Computed values

Task: estimate the PBEsol result for CoTi3 [P4/mmm, no. 123].
Answer: volume per atom 14.4 Å³ per atom

Task: estimate the r2SCAN result for Li2SiO3 [Cmc21].
Answer: crystallographic density D_x 2.55 g/cc, energy above the convex hull of competing phases -42 meV/atom and E_coh 5.46 eV per atom
Measurements on it find a density of 2530 kg/m³, or 2.53 g/cm³ (298 K, theoretical density).

Q: What does r2SCAN+U give for K2Co2O5 [Aea2, no. 41]?
A: The crystallographic density D_x is 2.74 g/cc.

Task: estimate the r2SCAN result for ScTi2CuB5 [P-3m1].
Answer: crystallographic density D_x 4.77 g/cc, energy above the convex hull of competing phases 77 meV/atom, E_coh 6.22 eV per atom and DOS at the Fermi level 0.29 per eV per atom

Task: estimate the HSE06 result for KAuS [Cmcm].
Answer: calculated direct band gap 3.24 eV, crystallographic density D_x 5.11 g/cc and energy above the convex hull of competing phases 12 meV/atom

Q: What does r2SCAN give for RuOF2 [C2221, no. 20]?
A: The largest site-resolved magnetic moment is 0.69 μB, the saturation magnetic polarisation J_s is 0.00 T, the modulus of the electron spin polarization P(E_F) is 0.0 % and the ferromagnetic stabilization energy relative to the lowest competing magnetic order is -16.8 meV per magnetic atom.

Q: What does r2SCAN give for Y2CuSi3 [P-6m2]?
A: The volume per atom is 18.7 Å³ per atom.

Task: estimate the r2SCAN result for Re8RuAl2Si3 [P4/mmm].
Answer: reflectivity at 58.4 nm (TDDFT) 36.8 %, reflectivity at 30.4 nm (TDDFT) 0.45 % and 1/α at 58.4 nm (TDDFT) 5.9 nm

Q: What does HSE06 give for VMnBe4 [F-43m, no. 216]?
A: The calculated bandgap energy is 0.00 eV.

Q: What does r2SCAN give for NaLi2CaF5 [P4/mmm]?
A: The volume per atom is 11.5 Å³ per atom.

Q: What does r2SCAN give for rock-salt YAs [Fm-3m] (remark: doubtful)?
A: The electrical resistivity at 300 K is 34.6 μΩ cm.

Task: estimate the r2SCAN result for cubic perovskite RbPbF3.
Answer: shear modulus μ 16 GPa and Young modulus 43 GPa

Task: estimate the r2SCAN+rVV10 with independent particles and r2SCAN+rVV10's gap result for KMgAs [P4/nmm].
Answer: ion-clamped dielectric constant within the independent-particle approximation (IPA) 6.59 and variation of the optical absorption onset with polarisation 0.43 eV

Task: estimate the rev-vdW-DF2 result for a two-dimensional crystal of SnBiInTe4 [R3m, no. 160] (2 layers).
Answer: cleaving energy 0.35 J m⁻²

Task: estimate the PBEsol result for NaYS2 [R-3m, no. 166] (at 0.5 GPa).
Answer: elastic constant C33 71.50 GPa, elastic constant C44 28.50 GPa, Poisson's ratio (Hill) 0.235, longitudinal wave speed c_L in a polycrystal 5.330 km/s, polycrystalline transverse sound velocity 3.136 km/s and Debye temperature Θ_D from the average sound velocity 370.3 K

Task: estimate the LDA result for a two-dimensional crystal of BN [Fmm2, no. 42] (2 layers).
Answer: electron effective mass m* 0.44 m0

Task: estimate the PBEsol result for ordered LiTa0.5Nb0.5O3 [R-3, no. 148] (+1% uniaxial strain along [11-20]) (remark: doubtful).
Answer: direction-averaged hole mass m_h (harmonic mean) 1.696 m0

Q: What does SevenNet-0 (machine-learned potential) give for Al2AsP [R3m] (2 + 2 superlattice)?
A: The volume per atom is 22.1 Å³ per atom.

Q: What does r2SCAN give for hexagonal LaCl3 [P63/m]?
A: The electronic part of the relative permittivity (ε_el) is 3.60.
Measurements on it find an electronic permittivity of 3.71 (hexagonal, single crystal, along c, IR reststrahlen reflection fit).

Q: What does r2SCAN+rVV10 give for Sr2CoH6I [R3m, no. 160]?
A: The calculated bandgap energy is 2.62 eV.

Q: What does r2SCAN give for KAsSe2 [Ama2, no. 40]?
A: The magnetic moment is 0.00 Bohr magnetons per atom.

Q: What does PBEsol give for CaBr2 [Pnnm, no. 58] (on the lattice of CaCl2)?
A: The ⟨d_NN⟩ is 2.773 angstrom and the mean Br-site bond distance (CN = 3) is 2.778 angstrom.

Task: estimate the PBE result for NiSc2TiO6 [R3, no. 146].
Answer: largest site-resolved magnetic moment 1.53 μB, saturation magnetic polarisation J_s 0.00 T and ferromagnetic stabilization energy relative to the lowest competing magnetic order -4 meV per magnetic atom

Q: What does DD-r2SCANH with spin-orbit coupling give for InSnSbO6 [P312, no. 149]?
A: The calculated bandgap energy is 4.26 eV.

Task: estimate the PBE+D3(BJ) result for a two-dimensional crystal of TiS2 (two layers, parallel, S over Ti) (remark: doubtful).
Answer: D(E) averaged from about 0.2 eV below to about 0.2 eV above E_F 0.143 states/eV per atom

Task: estimate the PBE result for KZn4SbP2 [R-3m].
Answer: crystallographic density D_x 4.42 g/cc, energy above the convex hull of competing phases 27 meV/atom, E_coh 2.13 eV per atom and DOS at the Fermi level 0.146 per eV per atom

Task: estimate the PET-OMAD-S (machine-learned potential) result for Y4SeS3 [Pm-3m].
Answer: volume per atom 21.0 Å³ per atom

Task: estimate the r2SCAN result for zinc blende AlP (+2.4% shear strain between [110] and [001]).
Answer: calculated bandgap energy 1.80 eV
Experimentally, unstrained AlP (F-43m) has a band gap of 2.45 eV (300 K).

Q: What does r2SCAN give for GaBAs2 [P-4m2, no. 115] (+2.4% biaxial strain in the (001) plane, other dimensions held)?
A: The strain energy per atom is 13.96 meV/atom and the half-trace of the in-plane stress tensor (compression negative) is 4.919 GPa.

Q: What does PBE give for CsCl-type YAu?
A: The volume per atom is 23.4 Å³ per atom.
Measurements on it find a volume of 22.54 Å³/atom (diffraction).

Task: estimate the PBEsol result for ordered TiPtGe0.5Si0.5 [P-4m2, no. 115] (+4.5% shear strain between [001] and [110]).
Answer: strain energy per atom 9.716 meV/atom and shear stress τ 4.084 GPa

Q: What does r2SCAN+rVV10 give for Rh2MnSb [I4/mmm, no. 139]?
A: The magnetic moment is 1.11 Bohr magnetons per atom.